Calculated properties

According to r2SCAN meta-GGA, the lanthanum gold oxide LaAuO₃ [Pbcm, orthorhombic] (remark: without LO-TO splitting) has a highest Γ-point phonon frequency of 664 cm⁻¹.
At the HSE06 hybrid DFT level, BaMg₂Cu₂ intermetallic [I4/mmm, tetragonal] (under uniaxial strain of +0.75% in the [001] direction) (remark: without LO-TO splitting) shows a highest Γ-point phonon frequency of 223 cm⁻¹.
According to r2SCAN meta-GGA, NZP-type SrZr₄(PO₄)₆ (remark: without LO-TO splitting) has a highest Γ-point phonon frequency of 1214 cm⁻¹.
At the DFT (PBEsol) level, quaternary Heusler MnCoNiSn (+0.5% equibiaxial strain in (001)) (remark: without LO-TO splitting) shows a highest Γ-point phonon frequency of 237 cm⁻¹.
At the DFT (PBEsol) level, LiGaGeSeS₃ [P1, triclinic] (remark: without LO-TO splitting) shows a highest Γ-point phonon frequency of 380 cm⁻¹.
According to r²SCAN+rVV10, C10H18N2O6Zn2 [P21/c] (remark: without LO-TO splitting) has a highest Γ-point phonon frequency of 3282 cm⁻¹.
According to DFT (PBEsol), Na3Ca3P2Sb [P-62m] (on the lattice of Na3Sr3P2Sb) (remark: without LO-TO splitting) has a highest Γ-point phonon frequency of 219 cm⁻¹.
According to r2SCAN meta-GGA, the barium lanthanum hafnium oxide Ba₂LaHfO₆ [C2/m, monoclinic] (remark: has imaginary modes; without LO-TO splitting) has a highest Γ-point phonon frequency of 696 cm⁻¹.
At the r2SCAN meta-GGA level, the magnesium cadmium copper sulfide Mg₂CdCuS₄ [R3m, rhombohedral] (remark: without LO-TO splitting) shows a highest Γ-point phonon frequency of 364 cm⁻¹.
At the r2SCAN meta-GGA level, TaON [I41md] (remark: without LO-TO splitting) shows a highest Γ-point phonon frequency of 793 cm⁻¹. Experimentally, TaON (P21/c) has a highest zone-centre phonon of 835 cm⁻¹ (powder, Raman at ambient conditions).
At the PET-OMat-S (machine-learned potential) level, the yttrium silver sulfide YAgS₂ [P2₁2₁2₁, orthorhombic] (remark: without LO-TO splitting) shows a highest Γ-point phonon frequency of 319 cm⁻¹.
At the r²SCAN+rVV10 level, BaS2 [Immm] (remark: without LO-TO splitting) shows a highest Γ-point phonon frequency of 485 cm⁻¹. Experimentally, BaS2 (C2/c) has a highest zone-centre phonon of 474 cm⁻¹ (nanostructure, Raman).
At the DFT (PBEsol) level, the calcium manganese oxide Ca₂MnO₃ [Immm, orthorhombic] (remark: without LO-TO splitting) shows a highest Γ-point phonon frequency of 661 cm⁻¹.
According to r2SCAN meta-GGA, the calcium hafnium oxide CaHfO₃ [R3c, rhombohedral] (remark: doubtful: two programs disagree under PBEsol; without LO-TO splitting) has a highest Γ-point phonon frequency of 796 cm⁻¹.
According to DFT (PBEsol), WTiPd₄ intermetallic [P4/mmm, tetragonal] (remark: without LO-TO splitting) has a highest Γ-point phonon frequency of 271 cm⁻¹.
According to HSE06 hybrid DFT, GaBi intermetallic [Fm-3m, cubic] (remark: without LO-TO splitting) has a highest Γ-point phonon frequency of 108 cm⁻¹.